compound; space group; system; lab value; functional; remark; result
wurtzite GaN; P63mc; at 12 GPa; GaN (P63mc) at ambient pressure: volume = 11.52 Å³/atom (diffraction); GFN1-xTB (tight binding); -; cell volume per atom 11.7 Å³/atom
L12-ordered Pt3Cu; -; -; -; GGA-PBEsol; doubtful; density of states N(E) averaged over approximately E_F ± 0.2 eV 0.801 states/eV per atom
Na2LiAuTe2; Pmc21, No. 26; -; -; r2SCAN+rVV10; -; cell volume per atom 24.9 Å³/atom
RbLiAl2Se4; Ima2, No. 46; -; -; HSEsol; -; "calculated lowest direct bandgap 4.05 eV; density 3.09 g/cm3; ΔE vs. competing phases 34 meV/atom"
LaRe2Si2; Imma, No. 74; -; -; r²SCAN; -; magnetic moment per atom 0.00 Bohr magnetons per atom
cubic rubidium germanium bromide; Pm-3m, No. 221; temperature: 300; -; PET-OMAD, anharmonic (SCPH), static frequency at 300 K (on a structure that the potential relaxed and DFT didn't); -; static ω(Γ) of the lowest optical branch at T = 300 K (SCPH, MLIP) 31 cm⁻¹
In2SeS; -; two-dimensional crystal, two monolayers stacked with a 180° twist, selenium above sulfur; -; PBE+D3(BJ); -; interlayer binding energy of the bilayer 0.185 J/m²
Mg3TiCO3; P4/mmm; -; -; HSE; -; density 3.92 g/cm3
Ag2CaSiSe4; I-42m, No. 121; -; -; HSE; -; calculated bandgap energy 0.62 eV
K2NiO2; Immm, No. 71; -; -; r2SCAN+rVV10; -; enthalpy of formation -1.34 eV per atom
BiThTe; I4/mmm, No. 139; -; -; GGA-PBEsol; -; "smallest principal value of the phonon-limited resistivity tensor at 300 K 17.06 micro-ohm cm; ratio of the largest to the smallest principal resistivity 10.60; resistivity due to phonon scattering at 77 K, calculated with Ziman's formula 5.30 micro-ohm cm; phonon-limited TCR at 300 K 0.34 % per K; electron mean free time in the Drude model at 300 K 13.0 fs; Drude plasma frequency ω_p from PBEsol 3.92 eV"
IrCo2NiSi8; C2/m; -; -; LAK; -; density of states N(E) averaged over approximately E_F ± 0.4 eV 0.248 states/eV per atom
RbYS2; R-3m; -; -; PBEsol on HSE06 bands with spin–orbit coupling; -; "one-third of the trace of the electron mobility tensor at 300 K 34.98 cm²/(V s); electron mobility in the ab plane at 300 K 38.31 cm²/(V s); electron mobility along the c axis at 300 K 28.33 cm²/(V s)"
rock-salt sodium bromide; -; +3% isotropic strain within the (111) plane; unstrained NaBr (Fm-3m): band gap = 7.1 eV; HSE06@PBE; -; calculated bandgap energy 5.05 eV
LiNi3H4; Pm-3m; -; -; PET-OMAD-S (machine-learned potential); -; bulk modulus B 178 GPa
Cs2YInF6; Fm-3m; -; -; r²SCAN; -; cell volume per atom 22.0 Å³/atom
As4Te3; R-3m, No. 166; -; -; r2SCAN+rVV10; -; enthalpy of formation 0.04 eV per atom
Mg2P; Fm-3m; -; -; GGA-PBEsol; -; "density 2.19 g/cm3; density of states at the Fermi energy 0.68 per eV per atom"
LiPdH2; R-3m; -; -; r²SCAN; -; cell volume per atom 8.9 Å³/atom
GaAlPSb; P3m1, No. 156; -; -; GGA-PBEsol; without LO-TO splitting; highest Γ-point phonon frequency 417 cm⁻¹
Y2CBr2; P3m1, No. 156; -; -; r2SCAN+rVV10; -; enthalpy of formation -1.53 eV per atom
rock-salt strontium telluride; -; -; smallest direct gap = 3.6 eV (optical spectroscopy); HSE06@PBE; -; calculated bandgap energy 2.39 eV
alpha-calcium fluoride; -; P = 10 GPa; -; RPBE; -; electron effective mass m* 0.55 m0
Ca5Pd3Sb2; R-3m, No. 166; -; -; GGA-PBEsol; -; "density 5.45 g/cm3; density of states at the Fermi energy 0.36 per eV per atom"
ZrTaC2; P4/mmm, No. 123; -; -; SCAN; -; "density of states N(E) averaged over approximately E_F ± 0.2 eV 0.266 states/eV per atom; average v_F 8.060 10⁵ m/s"
IrCuIn2; P4/mmm; -; -; PET-OMAD-S (machine-learned potential); -; cell volume per atom 16.5 Å³/atom
zinc-blende ZnSe; F-43m; at 3 GPa; "ZnSe (F-43m) at ambient pressure: shear modulus = 29.1 GPa, Young's modulus = 69 GPa, C12 = 48.81 GPa (single crystal); ZnSe (cubic ZnS structure, F-43m) at ambient pressure: C44 = 44.1 GPa; ZnSe (zincblende, F-43m) at ambient pressure: C11 = 90 GPa (298 K)"; GGA-PBEsol; -; "isotropic shear modulus μ (Hill approximation) 28.45 GPa; E_VRH 76.22 GPa; C11 101.9 GPa; C12 67.83 GPa; C44 40.11 GPa"
RbCaAs; P-6m2; -; -; HSE; -; calculated lowest direct bandgap 0.72 eV
Na2PbI4; Cmmm, No. 65; -; -; DD-r2SCANH with spin-orbit coupling; -; calculated bandgap energy 3.74 eV
TiTaC; P3m1, No. 156; -; -; revPBE; -; enthalpy of formation -0.63 eV per atom
Sr2IrPtSn2; Pmc21; -; -; r²SCAN; -; magnetic moment per atom 0.00 Bohr magnetons per atom
Cd3Zn2(PO4)2; P21/c; -; -; r2SCAN+rVV10; -; enthalpy of formation -1.80 eV per atom